{"formula": "monoclinic zirconium(IV) oxide", "case": "Sr_Zr–Mg_Zr", "xc": "HSE06", "remark": "the host may rearrange around Mg_Zr–Sr_Zr(0); the host may rearrange around Sr_Zr(0)", "binding energy (positive if bound) for neutral pair from neutral constituents [eV]": 0.92}
{"formula": "tetragonal N2SrTi", "sg": "P4/nmm", "case": "Eu_Sr, growth conditions giving the lowest defect formation energy", "xc": "r²SCAN with HSE06 band edges", "ΔH_f (E_F = E_VBM + E_g/2) [eV]": -0.21}
{"formula": "beta-MoSi2", "sg": "P6222", "case": "-1% uniaxial strain along [11-20]", "xc": "r²SCAN", "mean atomic volume [Å^3/atom]": 13, "lab value": "unstrained MoSi2 (I4/mmm): volume = 13.42 Å³/atom (diffraction)"}
{"formula": "a-Co-B-W (27 at.% B and 10 at.% W, balance Co)", "xc": "r²SCAN", "remark": "a learned potential made the glass", "mass density (ρ) [g/cm^3]": 9.894, "average coordination number": 12.02, "avg. bond length [Å]": 2.408, "ΔE_f [eV per atom]": 0.035}
{"formula": "SrZnO2", "sg": "Pnma", "case": "Zn 2p3/2 core level", "xc": "HSE06", "VBM-referenced binding energy (BE) [eV]": 1016.64}
{"formula": "trigonal Hf4Se8TaTe2", "sg": "P3m1", "xc": "vdW-DF-cx", "remark": "doubtful: it includes the strain energy of another functional's geometry", "ΔE_f [eV per atom]": -1.1}
{"formula": "monoclinic O4PuRb2Sr", "sg": "P2/m", "xc": "r²SCAN", "hole mass m_h at 7 degrees from [10−1] [m_e]": 7.3, "hole mass m_h at 2 degrees from [101] [m_e]": 48}
{"formula": "tetragonal CuGa2Zr", "sg": "P4/mmm", "xc": "r²SCAN", "stiffness coefficient c11 [GPa]": 194, "stiffness coefficient c12 [GPa]": 86.9, "stiffness coefficient c13 [GPa]": 79.6, "stiffness coefficient c33 [GPa]": 217, "stiffness coefficient c44 [GPa]": 84.9, "stiffness coefficient c66 [GPa]": 74.9}